r2SCAN with spin–orbit coupling run on In2GeS4 (Pnma), electrons (remark: The undoped crystal's own electrons and holes change the coefficient by 10 μV/K or more up to 10¹⁸ per cm³ at 900 K, and the second set's often at heavier doping and lower temperature too. Those values hang on the gap, and on giving electrons and holes the same relaxation time. r2SCAN usually makes a gap too narrow. HSE06 gives these bands a gap of 1.30 eV) finished: Seebeck coefficient at 300 K and a carrier concentration of 1e+18 cm⁻³ = -338 uV/K, Seebeck coefficient at 300 K and a carrier concentration of 1e+19 cm⁻³ = -157 uV/K, Seebeck coefficient at 300 K and a carrier concentration of 1e+20 cm⁻³ = -45 uV/K
PET-OMAD-S (machine-learned potential) run on Ge₃SiTa₄Zr₄ (Pm), using the Zr₄Mo₄SiGe₃ cell parameters finished: Voigt–Reuss–Hill shear modulus = 94.90 GPa, VRH Young's modulus = 243.9 GPa, Poisson's ratio from the Hill-averaged bulk and shear moduli = 0.285, longitudinal sound velocity v_l (polycrystalline) = 5.378 km s⁻¹, transverse sound velocity v_t of the polycrystalline aggregate = 2.948 km s⁻¹, Debye temperature from elastic constants = 381.2 K
r²SCAN run on La₃Mg₄Sc (P4/mmm) finished: average partial charge on lanthanum by Bader partitioning = 0.60 e, average partial charge on scandium by Bader partitioning = 0.81 e, average partial charge on magnesium by Bader partitioning = -0.65 e
r²SCAN run on Sn2Nb2O7 (Fd-3m) finished: n-type DOS effective mass = 1.6 mₑ, effective density of states in the conduction band at 300 K = 5e+19 cm^-3, energy separation to the next conduction band = 0.00 eV, hole eff. mass = 4.6 mₑ, hole density-of-states effective mass = 11 mₑ, effective valence band density of states (300 K) = 9.4e+20 cm^-3
r²SCAN run on CaO₂Zn (010) (Pna2₁), O-terminated, with CaZn, O, O and CaZnO beneath, from the bulk band edges finished: CBM depth below vacuum = 2.2 eV
PBEsol run on LiO (P4₂/mnm) finished: median optical transition energy = 9.285 eV
r²SCAN run on Cr₂Mo₆V₃ (C2/m) finished: 11 component of the elastic stiffness tensor in Voigt notation = 315 GPa, 12 component of the elastic stiffness tensor in Voigt notation = 128 GPa, 13 component of the elastic stiffness tensor in Voigt notation = 152 GPa, 22 component of the elastic stiffness tensor in Voigt notation = 321 GPa, 23 component of the elastic stiffness tensor in Voigt notation = 143 GPa, 33 component of the elastic stiffness tensor in Voigt notation = 330 GPa
CHGNet 0.3.0 (machine-learned potential) run on orthorhombic GeN₂Zn finished: cell volume per atom = 12 A^3/atom; vs lab value: volume = 11.40 Å³/atom (diffraction)